r2SCAN+rVV10 with HSE06 band edges run on orthorhombic SrGd₂O₄(001) deposited on tetragonal Sr₂TiO₄(110) (remark: 4f levels left out) finished: valence band lineup (film measured from the substrate) = 0.191 eV, conduction band lineup (film measured from the substrate) = 1.74 eV
r2SCAN shifted to the HSE06 gap + spin-orbit coupling run on TaAu₃Po₄ (P-43m) finished: 589 nm absorption coefficient due to k-conserving transitions = 32 per μm, maximum theoretical PV efficiency for a 0.5-micrometer-thick absorber (direct absorption only) = 17.8 %
r2SCAN+rVV10 shifted to the HSE06 gap run on orthorhombic iridium hexafluoride finished: E_onset (direct absorption, α = 1/μm) = 3.01 eV, calculated absorption onset energy minus bandgap = 0.03 eV, E_onset (direct absorption, α = 10/μm) = 3.11 eV, 589 nm absorption coefficient due to k-conserving transitions = 0.00 per μm, maximum theoretical PV efficiency for a 0.5-micrometer-thick absorber (direct absorption only) = 3.1 %
DFT (r2SCAN) run on V₄FeGaC₂ (P-6m2) finished: volume-normalised absorption cross-section of a small spherical particle in water over 400–700 nm = 12 μm²/μm³, volume-normalised absorption cross-section of a small spherical particle in water over 700–1350 nm = 3.5 μm²/μm³
DFT (r2SCAN) run on Ag₅Au₇ (C2/m) finished: real relative permittivity (n² − k²) at 633 nm = -15, imaginary part of the dielectric function at 633 nm = 2.3
r2SCAN+rVV10 run on KAg2PuCl6 (R-3) finished: conduction-band effective mass = 49.00 m_0
DFT (r2SCAN) run on dinickel boride (Ni₂B) (I4/mcm) finished: pressure derivative of the highest mode frequency = 3.5 cm-1/GPa, mode Grüneisen parameter γ of the highest optical phonon = 1.96, minimum of −∂ln ω_i/∂ln V over modes with ω_i ≥ 50 cm-1 = 1.45, bulk modulus (K) = 276 GPa; vs experimental value: bulk modulus 236.8 GPa (powder, high-pressure X-ray diffraction)
r2SCAN + spin-orbit coupling run on Na₅Y₄Si₄O₁₆F (I-4), holes (remark: The holes are so heavy that they may hop rather than move in bands, which the calculation assumes) finished: (S²σ/τ)_max at T = 300 K = 9.2 ×10¹⁰ W/(m K² s), (S²σ/τ)_max at T = 600 K = 12 ×10¹⁰ W/(m K² s), (S²σ/τ)_max at T = 900 K = 12 ×10¹⁰ W/(m K² s)
DFT (r2SCAN) run on Cs(BF₄)₂ (C2/m) finished: mean Cs Bader volume = 35.7 Å³, mean B Bader volume = 1.0 Å³, mean F Bader volume = 16.1 Å³
DFT (r2SCAN) run on LaPd4CuSb2 (R-3m) finished: imaginary dielectric function ε_2 (interband only) at 3 eV = 8.5, imaginary dielectric function ε_2 (interband only) at 5 eV = 7.6
DFT-PBEsol run on ordered KBeP₀.₅As₀.₅ (P-6m2) finished: directionally averaged hole effective mass (harmonic mean) = 0.358 m_0, arithmetic mean of the Voigt and Reuss shear moduli = 34.35 GPa, VRH Young's modulus = 82.18 GPa, elastic constant C11 = 131.1 GPa, elastic constant C12 = 30.09 GPa
DFT (r2SCAN) run on Na₃NpV₂S₆ (C2/m) finished: occupied S 3p band center relative to the valence band maximum = -3.10 eV
r2SCAN+rVV10 run on C₁₃H₁₃FO₄S (P-1) finished: E(VB) − E(VB−1) = 0.14 eV
DFT (r2SCAN) run on CaAl2Si2O8 (P-1) finished: bulk modulus B_0 = 93 GPa; vs experimental value: CaAl2Si2O8 (anorthite, P-1): bulk modulus 80 GPa (single crystal, high-pressure X-ray diffraction)
DFT (r2SCAN) run on Hf₂Ta₅Fe₆ (R-3m) finished: electronic density of states at the Fermi level N(E_F) = 0.77 per eV per atom
r2SCAN with HSE06 band edges run on BaNbSbO₆ (P-31c), Cr_Nb finished: transition level ε(1+/0) measured from the VBM = 1.45 eV, transition level ε(1+/0) measured down from the CBM = 2.76 eV, transition level ε(0/1−) measured from the VBM = 2.48 eV, transition level ε(0/1−) measured down from the CBM = 1.72 eV, transition level ε(1−/2−) measured from the VBM = 3.71 eV
r2SCAN+rVV10 run on Nb₂CoCu (I4/mmm), ε_[110] = -1.5%, uniaxial finished: V/N = 14.2 Å^3/atom
ωB97X run on K2NiF4-type C2S, biaxial ε_∥ = +1%, (100) plane finished: calculated direct band gap = 12.19 eV
hybrid DFT (HSE06) run on calcium selenogallate (CaGa₂Se₄) (I422), Gaᵢ (remark: further charges may be stable) finished: transition level ε(3+/1+) measured from the VBM = 0.24 eV, transition level ε(3+/1+) measured down from the CBM = 2.39 eV, transition level ε(1+/0) measured from the VBM = 2.60 eV, transition level ε(1+/0) measured down from the CBM = 0.02 eV
DFT (r2SCAN) run on TaMnP (Pnma) finished: DOS(E_F) (with SOC) = 0.48 per eV per atom, E_coh with spin-orbit coupling = 5.49 eV per atom
HSE06+D3 run on Pt₃PdS₈ (R-3m), sheet, 1L nanosheet finished: cleavage energy E_cl = 0.30 J/m²
r2SCAN+rVV10 with HSE06 band edges run on hexagonal Mg(10-11)/trigonal Te(10-10) stack (remark: this method failed a lab check: a barrier's change between two metals on one substrate) finished: electron injection barrier = 0.161 eV, hole injection barrier = 0.251 eV
DFT (r2SCAN) run on HoFe₂Ge₂ (I4/mmm), (101) slab, terminated by a half layer of Ho, with Fe beneath finished: perpendicular relaxation of the outermost holmium atoms away from the slab's central plane = -0.36 Å
DFT (r2SCAN) run on 3C-silicon carbide (F-43m), (O_C + C_Si) complex (remark: at or just beyond a band edge in HSE06) finished: transition level ε(1+/0) measured from the VBM = 1.76 eV